[r2SCAN+rVV10 with HSE06 band edges] SnWO4(010) covered by ScAl3N4(010) [wurtzite (11-20)]: barrier height for holes going from the film to the substrate = 0.00891 eV, barrier height for electrons going from the substrate to the film = 3.27 eV
[LDA+U] TlCoCl3 (space group P6_3/mmc), ε_biax = -2.4% in the (10-10) plane: magnetic moment per atom = 0.60 Bohr magnetons per atom
[r2SCAN+rVV10] Hg7Cd24WTe32 (space group P222) (remark: the magnetic order is undecided): magnetic moment per atom = 0.00 Bohr magnetons per atom
[r2SCAN meta-GGA] TaW4 (space group I4/m): density of states at the Fermi energy = 0.35 per eV per atom
[r2SCAN+rVV10] RbGaBiH (space group P3m1): electron band mass = 0.02 m₀
[r2SCAN+rVV10 and r2SCAN] LaYS3 (space group Pnma): valence-band Fröhlich constant = 1.87, binding energy of the hole polaron = 67 meV, hole effective mass including the polaron correction = 0.96 m₀, average LO phonon energy = 35 meV
[r2SCAN meta-GGA] Bi2GeO5 (space group Cmc21): volume = 14.7 Å^3/atom; vs measured: volume 14.46 Å³/atom (diffraction)
[r2SCAN with spin–orbit coupling] BaIn2Te4 (space group Cccm) (remark: The undoped crystal's own electrons and holes change the coefficient by 10 μV/K or more up to 10¹⁸ per cm³ at 900 K, and the second set's often at heavier doping and lower temperature too. Those values hang on the gap, and on giving electrons and holes the same relaxation time. r2SCAN usually makes a gap too narrow. HSE06 gives these bands a gap of 1.40 eV): thermoelectric power of the undoped crystal at 600 K with density-of-states scattering = -889 uV/K, thermoelectric power of the undoped crystal at 900 K with density-of-states scattering = -593 uV/K
[r2SCAN+U] NaZr2TiF11 (space group C2/m): shortest Zr–F bond length = 1.96 Å, shortest Ti–F bond length = 2.10 Å, shortest Na–F bond length = 2.21 Å
[HSE06 hybrid DFT] RaGa2I6 (space group R3): calculated monolayer bandgap E_g = 3.69 eV
[r2SCAN+rVV10] Eu2Ge2Se5 (space group P21/c): 4p-projected electron count per Se site in the occupied bands = 4.5, occupied Se 4p band center relative to the valence band maximum = -3.58 eV
[r2SCAN with HSE06 band edges] Ba2SrO3 (space group Immm), La on Sr's site (remark: further charges may be stable): trap level E_t − E_v (+1/0) = 3.54 eV, trap depth E_c − E_t (+1/0) = 0.00 eV